Calculated properties

crystal, space group, functional, result, measured
B20 FeGe, P213, r²SCAN, largest site-resolved magnetic moment 2.26 μ_B; μ_0M_s 0.00 T; Fermi-level spin polarization magnitude 0.00 %; min(E_non-FM) − EFM -16 meV per magnetic atom, "ordered moment 1 μB (cubic B20, for Fe, quoted from earlier work), saturation moment per atom 0.5 μB (B20, bulk, field-saturated helimagnet)"
Br5 La1 Na1 Rb1, No. 15, r²SCAN+rVV10 shifted to the HSE06 gap, energy at which direct absorption first reaches 1 per micrometre 5.34 eV; theoretical absorption edge offset above Eg 0.06 eV; energy at which direct absorption first reaches 10 per micrometre 5.55 eV; direct absorption coefficient at 589 nm 0.00 per μm; photovoltaic efficiency limit of a 0.5 μm film from direct optical transitions 0.0 %, -
MgInAlF6, P312, r²SCAN, largest component of the Pockels tensor 0.70 pm/V; maximum n³r 2.49 pm/V; maximum electro-optic figure of merit n³r/ε (ε along the field) 0.30 pm/V, -
Cu2 Hf3 Ir1, No. 164, r²SCAN, elastic tensor component C11 246 GPa; elastic tensor component C12 125 GPa; elastic tensor component C13 114 GPa; elastic tensor component C33 239 GPa; elastic tensor component C44 48.4 GPa; elastic tensor component C14 12.5 GPa, -